Computed values

| formula | symmetry | case | theory | result | experiment |
|---|---|---|---|---|---|
| RhAl3 | Pm-3m | - | PBEsol | bulk modulus 147 GPa | - |
| InAlO3 | R3m, #160 | - | PW91 | elastic constant C33 303.5 GPa; elastic constant C44 101.4 GPa; Poisson's ratio (Hill average) 0.291; longitudinal speed of sound in a polycrystal 7.255 km/s; transverse speed of sound in a polycrystal 3.938 km/s; elastic Debye temperature 581.6 K | - |
| K2ZnGeO4 | I-4, #82 | - | r2SCAN | density 3.84 g/cm³; energy above competing phases -23 meV/atom; cohesive energy 4.18 eV/atom | - |
| FeAl | P6/mmm | - | r2SCAN | magnetic moment 0.00 μB per atom | - |
| ZnGeN2 | R-3m | +1% biaxial strain in the (0001) plane, other dimensions held | PBEsol | calculated band gap 0.66 eV | ZnGeN2 (Pna21): band gap = 3.4 eV (vapor-liquid-solid grown, photoluminescence) |
| Nowotny–Juza LiZnN | - | at p = 5 GPa | PET-MAD-S 1.6 (machine-learned potential) | volume 9.3 Å³ per atom | LiZnN (F-43m) at ambient pressure: volume = 9.67 Å³/atom (diffraction) |
| Ca3Sn4Se7 | R3 | - | r²SCAN+rVV10 | density 5.09 g/cm³; energy above competing phases 55 meV/atom; cohesive energy 4.04 eV/atom | - |
| rock-salt TiC | - | (001) in-plane biaxial strain of -1.6% | PET-OMat-S (machine-learned potential) | energy relative to the unstrained cell 9.476 meV/atom; mean in-plane stress, positive in tension -9.622 GPa | - |